Computed values

With r2SCAN, we obtain for MnPd2Cu (I4/mmm) a volume of 14 Å³ per atom.
Calculations on ZnAg3 (Pm-3m) with HSE06 yield a volume of 17 Å³ per atom.
Calculations on cubic NaBa₂PuO₆ (Fm3̄m) with r2SCAN yield a volume of 15 Å³ per atom.
Calculations on monoclinic In₅GaS₇ (P2₁/m) with r2SCAN yield a volume of 23 Å³ per atom.
With r2SCAN+SOC, we obtain for Sc2TiN3 (Cmmm) a volume of 11 Å³ per atom.
Calculations on SrZrN2 (P-6m2) with r2SCAN yield a volume of 14 Å³ per atom.
Calculations on tetragonal Ni₈N (P4₂/mnm) with r2SCAN (remark: doubtful) yield a volume of 10 Å³ per atom.
Calculations on tetragonal La₁₀OSe₁₄ (I4₁/acd) with r2SCAN+rVV10 yield a volume of 27 Å³ per atom. In experiments on it, the volume is 26.52 Å³/atom (153 K, diffraction).
Calculations on cubic Mg₂Si (magnesium silicide) (Fm3̄m) (ε_biax = +2% in the (111) plane) with SevenNet-0+D3(BJ) (machine-learned potential) yield a volume of 21 Å³ per atom. Measurements on unstrained Mg2Si (Fm-3m) find a volume of 21.34 Å³/atom (diffraction).
Calculations on tetragonal Rh₄Pt₄Sn (I4/mmm) with r2SCAN yield a volume of 15 Å³ per atom.
Calculations on tetragonal WTa₅Al₂ (P4̄m2) with rMS-RPBEl yield a volume of 17 Å³ per atom.
Calculations on orthorhombic Mn₂Co₃Zn₃ (Pmmm) with r2SCAN yield a volume of 12 Å³ per atom.
With optPBE-vdW, we obtain for orthorhombic SiSSe (Cmmm) a volume of 26 Å³ per atom.
Calculations on tetragonal Tl₄PoSe₅ (I4/m) with r2SCAN+rVV10 yield a volume of 28 Å³ per atom.
Calculations on Sr10(AsO4)6S (P-3) with r2SCAN yield a volume of 16 Å³ per atom.
With r2SCAN, we obtain for Nb₆Co₇ μ phase a volume of 14 Å³ per atom.
Calculations on tetragonal BaEuCu₂Se₂F₂ (P4mm) (ε_biax = +1% in the (001) plane) with PET-OMat-S (machine-learned potential) yield a volume of 20 Å³ per atom.
Calculations on rhombohedral Pd₂AuBi₄ (R3̄m) (external pressure of 1 GPa) with MACE-MPA-0 (machine-learned potential) yield a volume of 25 Å³ per atom.
Calculations on gamma-ZrNiH₃ with r2SCAN yield a volume of 8 Å³ per atom.
With rMS-RPBEl, we obtain for orthorhombic GeSi₂ (Imma) (external pressure of 2 GPa) a volume of 21 Å³ per atom.
Calculations on calcium titanate-type magnesium aluminum oxide with SevenNet-l3i5+D3(BJ) (machine-learned potential) yield a volume of 9 Å³ per atom. When MgAl2O4 (Fd-3m) is measured, the volume is 9.45 Å³/atom (diffraction).
Calculations on Mg4CuGa (I422) with WC yield a volume of 19 Å³ per atom.
Calculations on KNaTeBr4Cl2 (C2) with PBEsol yield a volume of 34 Å³ per atom.
Calculations on tetragonal MnRh₂In (P4/mmm) (ε_biax = +2% in the (001) plane) with optB86b-vdW yield a volume of 15 Å³ per atom.